| Formula | Symmetry | Case | measured | Theory | Remark | Calculated band gap E_g [eV] |
|---|---|---|---|---|---|---|
| tetragonal Ag3CuS2 | I41/amd | at the r2SCAN geometry | band gap 1.05 eV (room-temperature tetragonal, powder, 300 K, diffuse reflectance) | G₀W₀@HSE06 | - | 1.16 |
| triclinic C16H12BrNO3 | P-1 | - | - | hybrid DFT (HSE06) | - | 3.44 |
| rhombohedral BaSbO3 | R-3 | - | BaSbO3 (breathing-distorted cubic perovskite, Fm-3m): smallest direct gap 2.54 eV (powder, 300 K, diffuse reflectance spectroscopy) | DFT (r2SCAN) | - | 1.05 |
| rhombohedral Ba2SrW2O9 | R-3m | +1.12% shear, axes [1-100] and [0001] | - | SCAN0 | - | 5.12 |
| monoclinic CsGd2CuTe4 | C2/m | - | - | hybrid DFT (HSE06) | - | 0.99 |
| K4H3Cl | Cmmm | - | - | hybrid DFT (HSE06) | - | 4.75 |
| trigonal NbSeS | P3m1 | 1/1 SL | - | DFT (r2SCAN) | - | 0.00 |
| CaIn2I8 | C2/m | - | - | r²SCAN+rVV10 | - | 2.07 |
| (110) tetragonal Zr4CN3 surface | P4/mmm | 4.6 Å slab | - | HSEsol | - | 0.00 |
| cubic ordered V3In0.5Al0.5 | Pm-3 | - | - | hybrid DFT (HSE06) | - | 0.00 |
| trigonal ZrN2O6F2 | P-3m1 | - | - | r²SCAN+D3(BJ) | - | 2.96 |
| tetragonal Li2ZnGeTe4 | I-42m | - | - | PBE0 | - | 1.94 |
| rhombohedral ordered CdTe0.5S0.5 | R3m | - | - | G0W0 with spin-orbit coupling | - | 0.90 |
| monoclinic Cs3SrBiZrTe3 | P21/c | - | - | hybrid DFT (HSE06) | - | 1.92 |
| orthorhombic ordered In0.25Al0.75P0.75As0.25 | Pmm2 | (001)-plane biaxial strain: +0.75% | - | hybrid DFT (HSE06) | - | 2.15 |
| ordered Hf0.5Zr0.5O2 | P-1 | - | - | DFT (r2SCAN) | - | 4.28 |
| rock-salt SrS | Fm-3m | - | band gap 4.1 eV (298 K) | HSE06+D3 | - | 3.35 |
| monoclinic RbNd(CO3)2 | C2/c | - | - | hybrid DFT (HSE06) | 4f levels left out | 6.02 |
| orthorhombic Sc2SeS2 | Immm | - | - | hybrid DFT (HSE06) | - | 2.06 |
| orthorhombic GeOsSe | Pmn21 | start: r²SCAN | - | GW (G₀W₀@r²SCAN) | - | 1.01 |
| rhombohedral Na2CaVCl6 | R3 | - | - | hybrid DFT (HSE06) | - | 4.41 |
| rhombohedral Sb2Se2Te | R-3m | +1.5% shear, axes [11-20] and [0001] | - | r²SCAN+D3(BJ) | - | 0.49 |
| La2Ti2SiO9 | C2/m | - | - | GW (G₀W₀@r²SCAN) | - | 4.77 |
| monoclinic Cs3Sr2USe6 | C2/m | - | - | hybrid DFT (HSE06) | - | 2.34 |